1. InxGa1−xSb (x = 0.5)/In0.0625Al0.5Ga0.4375Sb interface grown on In0.25Al0.75Sb(001): HSE06+SOC CBO (In0.0625Al0.5Ga0.4375Sb − In0.5Ga0.5Sb) 0.491 eV, VBO (In0.5Ga0.5Sb − In0.0625Al0.5Ga0.4375Sb) 0.219 eV, calculated band gap Eg of In0.5Ga0.5Sb 0.271 eV, calculated band gap Eg of In0.0625Al0.5Ga0.4375Sb 0.981 eV
2. La2RhPtP2 in No. 187: r2SCAN plasma energy 3.39 eV, root-mean-square Fermi velocity 5.88 ×10⁵ m/s, ρ·λ 25.8 ×10⁻¹⁶ Ω m², ħω_p,min 0.76 eV, highest plasma frequency ωp in any direction 4.12 eV, ρλ product along the best axis 17.5 ×10⁻¹⁶ Ω m²
3. KSePS in No. 9: PBEsol ε∞ (isotropic average) 5.155, direction-averaged n(0) 2.270
4. TlAgMnSnBr6 in No. 146: HSE06 cell volume per atom 31.9 Å³ per atom
5. MgAl2GeAs4 in Pmn21, (120) surface: r2SCAN+rVV10 γ_surf 0.82 J m-2
6. MgGaN in No. 129, (001)-oriented surface, Mg-terminated, with N beneath: r2SCAN Mg surface-atom displacement along the outward normal, referenced to the slab center -0.06 Å
7. LaAgSe2 in Pm: r2SCAN+rVV10 average Bader volume per Ag atom 21.9 Å3, average Bader volume per La atom 21.9 Å3, average Bader volume per Se atom 29.3 Å3
8. Be6P3N in No. 119: r2SCAN ΔEf -0.42 eV/atom
9. γ-TiCu in No. 129, (101)-oriented surface: r2SCAN γ_surf 2.30 J m-2
10. ScGa7N8 in No. 8, N_{i}: r2SCAN with HSE06 band edges number of singly occupied orbitals in the +2 charge state 1, number of singly occupied orbitals in the +1 charge state 2, number of singly occupied orbitals in the 0 charge state 1, number of singly occupied orbitals in the -1 charge state 0.00
11. BiGa2OF7 in No. 44, holes: HSE06+SOC Seebeck coefficient (1e+18 cm⁻³ doping, 900 K) 809 μV/K, Seebeck coefficient (1e+19 cm⁻³ doping, 900 K) 610 μV/K, Seebeck coefficient (1e+20 cm⁻³ doping, 900 K) 412 μV/K, Seebeck coefficient (1e+21 cm⁻³ doping, 900 K) 211 μV/K
12. Ce2CuSbS5 in No. 46: r2SCAN centroid of the occupied Sb 5s PDOS (E_VBM = 0) -9.43 eV, 5p orbital population per Sb atom (occupied states) 2.4, 3p orbital population per S atom (occupied states) 4.7, centroid of the occupied S 3p PDOS (E_VBM = 0) -3.62 eV
13. KErP4O12 in No. 4: r2SCAN (remark: 4f levels left out) energy above the convex hull 5 meV per atom, theoretical density 3.72 g/cm3
14. CaMgIn4S8 in No. 160, absolute temperature 300 K: r2SCAN lattice contribution to the thermal conductivity parallel to a 1.9 W m⁻¹ K⁻¹, lattice thermal conductivity κl in the b direction 1.9 W m⁻¹ K⁻¹, lattice thermal conductivity along the c axis 1.8 W m⁻¹ K⁻¹
15. Sr2CaMgSe4 in P2/m: r2SCAN+rVV10 K0 52 GPa
16. LaAuOS in No. 67: r2SCAN conduction-band effective mass 0.90 m0
17. BaPt2 in No. 227: r2SCAN superconducting Tc for a Coulomb pseudopotential of 0.10 0.13 K, superconducting Tc for a Coulomb pseudopotential of 0.16 0.00 K
18. Al0.625Ga0.375Sb/In0.5625Ga0.4375Sb on In0.5625Ga0.4375Sb(110): HSE06+SOC CBO (In0.5625Ga0.4375Sb − Al0.625Ga0.375Sb) -0.440 eV, VBO (Al0.625Ga0.375Sb − In0.5625Ga0.4375Sb) -0.176 eV, calculated band gap Eg of Al0.625Ga0.375Sb 0.793 eV, calculated band gap Eg of In0.5625Ga0.4375Sb 0.176 eV
19. Cu6GaO8Br in Fm-3m: r2SCAN magnetic moment 0.00 μ_B/atom
20. Mg2Ir2Al in No. 71: r2SCAN unscreened free-carrier plasma energy ħω_p 4.47 eV, minimum Drude plasma frequency over polarization directions 3.58 eV, lowest plasmon energy ħω_pl 18.52 eV, −Re(ε)/Im(ε) at a wavelength of 633 nm 0.08, solar absorptance at zero transmittance 44 %, visible light transmittance of a 10 nm film 26 %
21. MnB4 in No. 71: r2SCAN (remark: metallic, and in good metals electrons carry most of the heat) K/G 1.11, longitudinal speed of sound 11.8 km s⁻¹, shear-wave speed cs 7.58 km s⁻¹, Debye sound velocity vD 8.33 km s⁻¹, Debye characteristic temperature 1280 K, minimum lattice thermal conductivity 4.0 W m⁻¹ K⁻¹; vs experimental value: MnB4 (monoclinic, P21/c): Debye temperature = 1095 K (calorimetric, thermal-relaxation calorimetry)
22. HfPtIn in No. 189: MACE-MPA-0 (machine-learned potential) single-crystal elastic constant C44 65.50 GPa, Voigt-Reuss-Hill Poisson ratio ν_VRH 0.341, aggregate compressional wave velocity VP 3.881 km s⁻¹, speed of sound (shear waves, polycrystal) 1.905 km s⁻¹, ΘD (elastic) 237.4 K
23. RbBSe3 in No. 14, Cl_{Se}, on the 4e position, fractional coordinates 0.04, 0.69, 0.86: DD-RSH-CAM (remark: further charges may be stable) (+/-) thermodynamic transition level above the valence band edge 1.71 eV, (+/-) thermodynamic transition level below the conduction band edge 1.57 eV
24. Sr2CoTeO6 in No. 14, absolute temperature 300 K: r2SCAN+U intragrain lattice thermal conductivity along a for a grain size of 100 nm 2.3 W m⁻¹ K⁻¹, b-axis lattice thermal conductivity of a single 100 nm grain 2.3 W m⁻¹ K⁻¹, lattice thermal conductivity along the c axis within a single 100 nm grain 2.2 W m⁻¹ K⁻¹